Computed values

CoSnSi [F-43m] by DFT (PBEsol) → direction-averaged CLTE at 300 K 12.79 ppm/K, Grüneisen coefficient at a temperature of 300 K 2.057, constant-pressure heat capacity at 300 K 71.58 J/(mol K), third-law entropy at 298.15 K 91.20 J/(mol K)
Cu2AgVTe4 [P-42m] by DFT (r2SCAN) → direction-averaged CLTE at 300 K 12.93 ppm/K, Grüneisen coefficient at a temperature of 300 K 0.772, constant-pressure heat capacity at 300 K 192.32 J/(mol K), third-law entropy at 298.15 K 320.88 J/(mol K)
B1 yttrium monophosphide (YP) by DFT (r2SCAN) → direction-averaged CLTE at 300 K 8.798 ppm/K, Grüneisen coefficient at a temperature of 300 K 1.445, constant-pressure heat capacity at 300 K 46.08 J/(mol K), third-law entropy at 298.15 K 55.56 J/(mol K)
zircon-type yttrium arsenate (YAsO4) [I4_1/amd] by DFT (r2SCAN) → direction-averaged CLTE at 300 K 3.901 ppm/K, Grüneisen coefficient at a temperature of 300 K 0.700, constant-pressure heat capacity at 300 K 109.86 J/(mol K), third-law entropy at 298.15 K 111.12 J/(mol K) [experiment: heat capacity 120.75 J/(mol K) (single crystal, 298.15 K)]
GaAlSb2 [P2_1/m] by DFT (r2SCAN) → direction-averaged CLTE at 300 K 6.132 ppm/K, Grüneisen coefficient at a temperature of 300 K 0.730, constant-pressure heat capacity at 300 K 93.52 J/(mol K), third-law entropy at 298.15 K 141.68 J/(mol K)
zinc-blende indium(III) phosphide (InP) [F-43m] by DFT (r2SCAN) → direction-averaged CLTE at 300 K 4.734 ppm/K, Grüneisen coefficient at a temperature of 300 K 0.667, constant-pressure heat capacity at 300 K 45.24 J/(mol K), third-law entropy at 298.15 K 63.20 J/(mol K) [experiment: linear thermal expansion coefficient 4.6 10⁻⁶/K (sphalerite, 300 K), Grüneisen parameter 0.6 (high-temperature value, thermal expansion), heat capacity 45.4 J/(mol K) (298.15 K, evaluated compilation), standard entropy 59.8 J/(mol K) (298 K)]
antiperovskite Sc3AlC [Pm-3m] by PET-OMAD-S (machine-learned potential) → direction-averaged CLTE at 300 K 7.796 ppm/K, Grüneisen coefficient at a temperature of 300 K 1.136, constant-pressure heat capacity at 300 K 108.25 J/(mol K), third-law entropy at 298.15 K 118.60 J/(mol K)
zinc-blende SiGe, 4.5 GPa by DFT-LDA → direction-averaged CLTE at 300 K 2.413 ppm/K, Grüneisen coefficient at a temperature of 300 K 0.433, constant-pressure heat capacity at 300 K 42.30 J/(mol K), third-law entropy at 298.15 K 49.80 J/(mol K)
Nb6PdRh [Pm-3] by DFT (PBEsol) → direction-averaged CLTE at 300 K 6.219 ppm/K, Grüneisen coefficient at a temperature of 300 K 1.634, constant-pressure heat capacity at 300 K 196.72 J/(mol K), third-law entropy at 298.15 K 274.16 J/(mol K)
CuAu-ordered copper indium sulfide (CuInS2) by DFT (r2SCAN) → direction-averaged CLTE at 300 K 8.258 ppm/K, Grüneisen coefficient at a temperature of 300 K 1.028, constant-pressure heat capacity at 300 K 92.28 J/(mol K), third-law entropy at 298.15 K 133.24 J/(mol K)
fluorite-type PtSn2 by DFT (PBEsol) → direction-averaged CLTE at 300 K 11.32 ppm/K, Grüneisen coefficient at a temperature of 300 K 2.045, constant-pressure heat capacity at 300 K 75.12 J/(mol K), third-law entropy at 298.15 K 129.24 J/(mol K)
LiAgGa2Te4 [I-4] by DFT (PBEsol) → direction-averaged CLTE at 300 K 8.075 ppm/K, Grüneisen coefficient at a temperature of 300 K 0.690, constant-pressure heat capacity at 300 K 190.32 J/(mol K), third-law entropy at 298.15 K 330.96 J/(mol K)
Ti2NiPtGe2 [P-4m2] by PET-OMAD-S (machine-learned potential) → direction-averaged CLTE at 300 K 7.321 ppm/K, Grüneisen coefficient at a temperature of 300 K 1.404, constant-pressure heat capacity at 300 K 138.78 J/(mol K), third-law entropy at 298.15 K 171.84 J/(mol K)
Al6As5N [P31m] by PET-OMAD-S (machine-learned potential) → direction-averaged CLTE at 300 K 4.619 ppm/K, Grüneisen coefficient at a temperature of 300 K 0.630, constant-pressure heat capacity at 300 K 256.7 J/(mol K), third-law entropy at 298.15 K 304.9 J/(mol K)
MgCdSe2 [P-4m2] by DFT (r2SCAN) → direction-averaged CLTE at 300 K 5.034 ppm/K, Grüneisen coefficient at a temperature of 300 K 0.543, constant-pressure heat capacity at 300 K 94.24 J/(mol K), third-law entropy at 298.15 K 149.64 J/(mol K)
InGaN2 [Cm] by DFT (r2SCAN) → direction-averaged CLTE at 300 K 3.734 ppm/K, Grüneisen coefficient at a temperature of 300 K 0.790, constant-pressure heat capacity at 300 K 74.80 J/(mol K), third-law entropy at 298.15 K 77.92 J/(mol K)
PdIn [Pm-3m] by PET-OMAD-S (machine-learned potential) → direction-averaged CLTE at 300 K 17.67 ppm/K, Grüneisen coefficient at a temperature of 300 K 2.844, constant-pressure heat capacity at 300 K 50.84 J/(mol K), third-law entropy at 298.15 K 86.98 J/(mol K)
FeRu3Si4 [Im-3m] by DFT (r2SCAN) → direction-averaged CLTE at 300 K 8.405 ppm/K, Grüneisen coefficient at a temperature of 300 K 2.271, constant-pressure heat capacity at 300 K 178.00 J/(mol K), third-law entropy at 298.15 K 182.08 J/(mol K)
K4CdAsP [R3m] by PET-OMAD-S (machine-learned potential) → direction-averaged CLTE at 300 K 32.73 ppm/K, linear thermal expansion coefficient perpendicular to the c axis at 300 K 20.51 ppm/K, linear thermal expansion coefficient parallel to the c axis at 300 K 57.17 ppm/K, Grüneisen coefficient at a temperature of 300 K 1.391, constant-pressure heat capacity at 300 K 176.40 J/(mol K), third-law entropy at 298.15 K 316.47 J/(mol K)
V3Cr [Fm-3m] by DFT (r2SCAN) → direction-averaged CLTE at 300 K 7.792 ppm/K, Grüneisen coefficient at a temperature of 300 K 1.620, constant-pressure heat capacity at 300 K 95.68 J/(mol K), third-law entropy at 298.15 K 108.40 J/(mol K)
cubic gallium antimonide (GaSb), 4 GPa by PET-OMAD-S (machine-learned potential) → direction-averaged CLTE at 300 K 2.200 ppm/K, Grüneisen coefficient at a temperature of 300 K 0.300, constant-pressure heat capacity at 300 K 47.26 J/(mol K), third-law entropy at 298.15 K 77.12 J/(mol K) [experiment: GaSb (F-43m) at ambient pressure: Grüneisen parameter 0.75 (high-temperature value, thermal expansion), heat capacity 11.6 cal/(mol K) (298 K, calorimetry), standard entropy 76.1 J/(mol K) (298 K); GaSb (zincblende, F-43m) at ambient pressure: linear thermal expansion coefficient 6.7 10⁻⁶/K]
rock-salt lanthanum monoselenide (LaSe) [Fm-3m] by PET-OMAD-S (machine-learned potential) → direction-averaged CLTE at 300 K 7.625 ppm/K, Grüneisen coefficient at a temperature of 300 K 1.326, constant-pressure heat capacity at 300 K 48.90 J/(mol K), third-law entropy at 298.15 K 83.92 J/(mol K) [experiment: heat capacity 11.757 cal/(mol K) (298 K), standard entropy 19.4 cal/(mol K) (298 K)]
AgAl [Pmma] by DFT (PBEsol) → direction-averaged CLTE at 300 K 19.90 ppm/K, Grüneisen coefficient at a temperature of 300 K 2.509, constant-pressure heat capacity at 300 K 49.62 J/(mol K), third-law entropy at 298.15 K 72.50 J/(mol K)
V3Mo [Fm-3m] by DFT (r2SCAN) → direction-averaged CLTE at 300 K 7.218 ppm/K, Grüneisen coefficient at a temperature of 300 K 1.615, constant-pressure heat capacity at 300 K 96.44 J/(mol K), third-law entropy at 298.15 K 113.40 J/(mol K)
TiSiO4 (titanium orthosilicate) [I4_1/amd] by DFT (PBEsol) → direction-averaged CLTE at 300 K 4.101 ppm/K, Grüneisen coefficient at a temperature of 300 K 1.018, constant-pressure heat capacity at 300 K 100.38 J/(mol K), third-law entropy at 298.15 K 82.98 J/(mol K)
CrMo [Fd-3m] by DFT (r2SCAN) (remark: doubtful: differences from other cells or methods may come from unequal k-meshes, smearings or other settings) → direction-averaged CLTE at 300 K 6.457 ppm/K, Grüneisen coefficient at a temperature of 300 K 1.866, constant-pressure heat capacity at 300 K 45.96 J/(mol K), third-law entropy at 298.15 K 51.92 J/(mol K)
rock-salt calcium telluride (CaTe) by DFT (r2SCAN) → direction-averaged CLTE at 300 K 15.01 ppm/K, Grüneisen coefficient at a temperature of 300 K 1.470, constant-pressure heat capacity at 300 K 49.20 J/(mol K), third-law entropy at 298.15 K 80.52 J/(mol K) [experiment: standard entropy 80.8 J/(mol K) (B1, 298.15 K)]
Hf3InN4 [Pm-3m] by DFT (r2SCAN) → direction-averaged CLTE at 300 K 7.379 ppm/K, Grüneisen coefficient at a temperature of 300 K 1.859, constant-pressure heat capacity at 300 K 167.44 J/(mol K), third-law entropy at 298.15 K 195.44 J/(mol K)
Ru4Hf3Si [Im-3m] by DFT (r2SCAN) → direction-averaged CLTE at 300 K 6.804 ppm/K, Grüneisen coefficient at a temperature of 300 K 1.853, constant-pressure heat capacity at 300 K 189.84 J/(mol K), third-law entropy at 298.15 K 248.80 J/(mol K)
half-Heusler TiIrSb by PET-OMAD-S (machine-learned potential) → direction-averaged CLTE at 300 K 2.346 ppm/K, Grüneisen coefficient at a temperature of 300 K 0.573, constant-pressure heat capacity at 300 K 70.38 J/(mol K), third-law entropy at 298.15 K 100.05 J/(mol K)
fluorite-type cobalt disilicide (CoSi2) [Fm-3m] by PET-OMAD-S (machine-learned potential) → direction-averaged CLTE at 300 K 6.425 ppm/K, Grüneisen coefficient at a temperature of 300 K 1.341, constant-pressure heat capacity at 300 K 63.69 J/(mol K), third-law entropy at 298.15 K 59.34 J/(mol K) [experiment: linear thermal expansion coefficient 10.1 10⁻⁶/K (CaF2 type), heat capacity 65.47 J/(mol K) (298.15 K), standard entropy 15.3 cal/(mol K) (CaF2 type, 298 K)]
BaSrW2O8 [I-4] by PET-OMAD-S (machine-learned potential) → direction-averaged CLTE at 300 K 12.72 ppm/K, Grüneisen coefficient at a temperature of 300 K 1.169, constant-pressure heat capacity at 300 K 236.3 J/(mol K), third-law entropy at 298.15 K 303.6 J/(mol K)